First-principles data

Task: estimate the r²SCAN result for LaPtSi (I41md).
Answer: atomic volume 22 A^3/atom

In the lab, TaSe2 (P63/mmc) shows a volume of 21.58 Å³/atom (diffraction).
Q: What does optB86b-vdW give for 2Ha-tantalum(IV) selenide?
A: The atomic volume is 22 A^3/atom.

In the lab, TlBiS2 (R-3m) shows a volume of 26.59 Å³/atom (295 K, diffraction).
Q: What does GGA-PBE give for TlBiS2 (R-3m)?
A: The atomic volume is 28 A^3/atom.

Q: What does GGA-PBE give for YAgOSe (R3m) (at 8 GPa)?
A: The atomic volume is 17 A^3/atom.

Experiment gives VN (Fm-3m) a volume of 8.79 Å³/atom (diffraction).
Task: estimate the r²SCAN result for VN (P63/mmc).
Answer: atomic volume 8 A^3/atom

Q: What does r²SCAN give for SrRu2Si2 (I4/mmm)?
A: The atomic volume is 18 A^3/atom.

Q: What does r²SCAN+rVV10 give for GeH2As2O8·H2O (P1)?
A: The atomic volume is 11 A^3/atom.

Task: estimate the r²SCAN result for LaTmS2 (R-3m).
Answer: atomic volume 23 A^3/atom